## rhombohedral Li3AlF6 (R3)
HSE06 hybrid DFT results
computed energy band gap: 10.94 eV

## CaSO4 (P6222)
GW (G0W0 from r²SCAN) results
computed energy band gap: 9.39 eV

## orthorhombic Cs2Cu2SnSe4 (C222)
HSE06 hybrid DFT results
computed energy band gap: 1.38 eV

## famatinite Cu3SbS4 (I-42m), +1.5% shear strain between [110] and [001]
r2SCAN meta-GGA results
computed energy band gap: 0.00 eV
lab value: unstrained Cu3SbS4 (famatinite, I-42m): band gap = 0.74 eV (298 K)

## tetragonal CaH2GeO4 (I-42d)
DFT-LDA results
computed energy band gap: 4.17 eV

## Zn2STe (P3m1), +1% biaxial strain in the (0001) plane
SCAN results
computed energy band gap: 0.67 eV
lab value: unstrained ZnS0.5Te0.5 (alloy): band gap = 2.36 eV

## cubic LaFe4Sb12 (Im-3)
r2SCAN meta-GGA results
computed energy band gap: 0.00 eV
lab value: band gap = 0 eV (a metal, no gap)

## orthorhombic WMo (Cmmm), +1.6% uniaxial strain along [001], other dimensions held
AM05 results
computed energy band gap: 0.00 eV

## CsCr2As2 (I4/mmm)
r2SCAN meta-GGA results
computed energy band gap: 0.00 eV

## tetragonal BaMnGe (P4/nmm)
r²SCAN+rVV10 results
computed energy band gap: 0.00 eV

## orthorhombic As2Se2S (Cmc21)
optB88-vdW results
computed energy band gap: 1.42 eV
lab value: As2Se2S (amorphous): optical gap = 1.62 eV (298 K, photon energy where absorption coefficient is about 8 cm-1, optical transmission)

## rhombohedral Na2MnIrO6 (R3)
r2SCAN meta-GGA results
computed energy band gap: 0.53 eV